DFT (PBE) run on TaP (tantalum monophosphide) [P6₃/mmc] (remark: doubtful) finished: mean carrier speed at the Fermi energy = 3.740 10⁵ m/s
r2SCAN meta-GGA run on B1 calcium monoselenide, at p = 6 GPa finished: orientationally averaged effective hole mass (harmonic average) = 0.399 mₑ
r2SCAN meta-GGA run on NaCuS [P4/nmm], spin polarization neglected finished: atomic volume = 16.6 A^3/atom
DFT (PBEsol) run on NbTaCo6 [P-6m2] finished: mass per unit volume = 11.28 g cm⁻³, average nearest-neighbour interatomic distance = 2.451 Å, unit cell dimension a = 5.102 Å, c-axis length = 4.097 Å, mean distance between the tantalum site and the 12 closest atoms = 2.561 Å
r2SCAN+SOC run on TaSi₂C₃ [P3m1] finished: DOS near E_F (about ±0.2 eV) = 0.336 states/eV per atom
PBEsol+DMFT at 600 K with U = 6.8 eV and no U on the anions run on BeMnSiO4 [I-4], u: 6.8, double counting: following, kelvin: 600 finished: minimum of the magnetic-ion character at the VBM and at the CBM (DMFT, 0 if gapless or if the gap is set by a wide band) = 0.0 %
r2SCAN meta-GGA run on NbMn₆Ge₆ [P6/mmm] finished: atomic volume = 13.9 A^3/atom
r2SCAN meta-GGA run on Ca₂Ir₂In [C2/c] finished: mass per unit volume = 8.59 g cm⁻³, energy relative to competing phases = 33 meV/atom, crystal binding energy relative to isolated atoms = 4.69 eV atom⁻¹, DOS at E_F = 0.58 per eV per atom
HSE06@PBE run on LuBS₃ [R3̄c] finished: calculated band gap = 3.25 eV
HSE06 hybrid DFT run on AgFeS2 [I-42d] finished: calculated direct gap E_g^dir = 2.12 eV
PET-OMat-S (machine-learned potential) run on CdAs₂O₆ (cadmium metaarsenate) [P3̄1m], at p = 3 GPa (remark: without LO-TO splitting) finished: maximum zone-center phonon frequency (no LO-TO splitting) = 719 cm^-1
VASP (PBEsol with hybrid band edges) run on Zn-doped GaP (10^19.85 cm⁻³) grown at 1000 °C with an anion share of 0.55 finished: log₁₀ of the hole density in cm⁻³ = 19.47, thermal ionisation energy of the acceptor = 0.0451 eV, μ − μ_sat = -0.0509 eV
DFT (PBEsol) run on α-zirconium, at p = 4.5 GPa finished: atomic volume = 21.5 A^3/atom [experimental value: Zr (P63/mmc) at ambient pressure: volume = 23.28 Å³/atom (diffraction)]
r2SCAN meta-GGA run on Na₁₅Pb₄ [I4̄3d] (remark: the magnetic order is undecided) finished: net magnetization = 0.04 μB/atom
HSE06 hybrid DFT run on needle-like strontium hafnium selenide [Pnma] finished: calculated band gap = 0.88 eV
DFT (PBEsol) run on wurtzite indium(III) nitride [P6₃mc], at p = 4.5 GPa finished: atomic volume = 14.9 A^3/atom [experimental value: InN (P63mc) at ambient pressure: volume = 15.39 Å³/atom (diffraction)]
DFT (PBEsol) run on Zr2HfC3 [I4/mmm] finished: bulk modulus K = 242 GPa
DFT (PBEsol) run on CrB-type molybdenum monoboride finished: DOS near E_F (about ±0.2 eV) = 0.440 states/eV per atom, mean carrier speed at the Fermi energy = 5.855 10⁵ m/s, Drude plasma energy ħω_p averaged over directions = 6.900 eV, ρ_0λ averaged over transport directions = 6.942 10⁻¹⁶ Ω m²
revPBE run on ScAl3N4 [Pm-3m], at 12 GPa finished: calculated band gap = 2.05 eV
r2SCAN meta-GGA run on Er₂O₂(SO₄) [I4̄2m] (remark: 4f moments left out) finished: net magnetization = 0.00 μB/atom
r2SCAN+rVV10 run on InI₂F [Cmcm] finished: atomic volume = 38.1 A^3/atom
r2SCAN meta-GGA run on TiRhAs [Pnma] finished: net magnetization = 0.00 μB/atom
r2SCAN meta-GGA run on tetragonal pentamolybdenum trisilicide finished: energy width of the hyperbolic regime = 0.00 eV, chroma √(a*² + b*²) = 4, lightness L* = 78, a* (+ red, − green) = 2, b* value = -3, minimum principal-axis plasma energy ħω_p,min = 3.29 eV
HSE06 hybrid DFT run on NaSnN [P63mc] finished: calculated direct gap E_g^dir = 2.24 eV